rhombohedral K4ZnP2 (R-3m) was studied in r2SCAN+rVV10, where its energy above hull (E_hull) equals 0.0 meV atom⁻¹, its E_coh equals 2.30 eV per atom and its theoretical density equals 2.01 g/cm3.
tetragonal U3Si (I4/mcm) was studied in PET-MAD-S 1.6 (machine-learned potential), where its atomic volume equals 18.6 Å³/atom. In the lab, U3Si (I4/mcm) shows a volume of 19.77 Å³/atom (diffraction).
Within r2SCAN+rVV10, rhombohedral Ba2RhIr (R3m) is found to have a DOS at EF of 0.79 per eV per atom.
Within r²SCAN, monoclinic Al3Ga3NP3As2 (Pm) is found to have an atomic volume of 19.3 Å³/atom.